| Formula | Space group | System | Method | Remark | Result | expt. |
|---|---|---|---|---|---|---|
| ordered Hf₀.₈Ti₀.₂S₀.₂Se₁.₈ | Cm | - | HSE06+D3 | - | calculated E_g (direct) 1.010 eV | - |
| ZnTe | - | at 6 GPa | HSE | - | calculated E_g (direct) 2.760 eV | ZnTe (zincblende, F-43m) at ambient pressure: band gap = 2.3 eV |
| tetragonal SiS2 | I-42d | - | HSE | - | calculated E_g (direct) 4.346 eV | - |
| Cd3Hg3Se2Te4 | Cm | +1.2% uniaxial strain along [010] | CAM-B3LYP | - | calculated E_g (direct) 2.957 eV | - |
| AgYS₂ | Amm2 | - | HSEsol | - | calculated E_g (direct) 2.647 eV | - |
| lonsdaleite (C) | - | - | r²SCANh | - | calculated E_g (direct) 5.976 eV | C (diamond): smallest direct gap = 7.3 eV (E0' transition) |
| K₃NbO₂S₂ | Fmm2 | - | r²SCAN | - | calculated E_g (direct) 3.831 eV | - |
| K2NiF4-type Ca₂SiO₄ | I4/mmm | +4.5% shear strain between [001] and [100] | TASK | - | calculated E_g (direct) 6.761 eV | - |
| Ca₂LaTaO₆ | R-3 | -0.8% biaxial strain in the (0001) plane | vdW-DF-cx | - | calculated E_g (direct) 4.202 eV | - |
| TiS₃ | Cmcm | - | GFN1-xTB (tight binding) | doubtful: it relaxed to a cell whose proportions differ from the given one's by over 8% | calculated E_g (direct) 0.661 eV | TiS3 (P21/m): band gap = 1.3 eV |
| K₃BAs₂ | C2/c | - | HSE | - | calculated E_g (direct) 2.408 eV; direction-averaged hole mass m_h (harmonic mean) 0.933 m_0 | - |
| PbZnTe2 | C2/m | - | r²SCAN | - | calculated E_g (direct) 0.770 eV | - |
| V₂Se₅ | Pmmn | - | HSE06+D3(BJ) | - | calculated E_g (direct) 1.117 eV; direction-averaged hole mass m_h (harmonic mean) 0.755 m_0 | - |
| Ge3O4 | Pbam | - | GGA-PBEsol | - | calculated E_g (direct) 1.589 eV | - |
| YSeH | P-6m2 | - | GGA-PBEsol | - | calculated E_g (direct) 1.758 eV | - |
| CdZn₂S₂Te | P3m1 | - | GW (G0W0@HSE06) | - | calculated E_g (direct) 1.583 eV | - |
| CsRbSe | F-43m | - | HSE | - | calculated E_g (direct) 3.068 eV; G_Hill 5.68 GPa; VRH-averaged elastic modulus E 15.00 GPa; C11 24.30 GPa; C12 8.86 GPa; C44 4.61 GPa | - |
| C₂I₄O₂Pt₂ | C2/c | at 4 GPa | rev-vdW-DF2 | - | calculated E_g (direct) 1.130 eV | - |
| KNaZn2P2 | P-3m1 | - | PBE0-1/3 | - | calculated E_g (direct) 3.052 eV | - |
| orthorhombic perovskite YInO₃ | - | +3% biaxial strain in the (001) plane, other dimensions held | DSH+SOC | - | calculated E_g (direct) 4.906 eV | - |
| CsClI₆ | R-3m | - | HSE | - | calculated E_g (direct) 2.097 eV | - |
| CdI2-type GeI2 | P-3m1 | -0.75% biaxial strain in the (0001) plane | rVV10 | - | calculated E_g (direct) 1.849 eV | unstrained GeI2 (P-3m1): band gap = 2.59 eV (optical measurement) |
| BaBO₃ | P1 | at 1.5 GPa | HISS | - | calculated E_g (direct) 6.604 eV | - |
| Mg2Zn3SSe4 | R3m | - | HSE | - | calculated E_g (direct) 2.709 eV | - |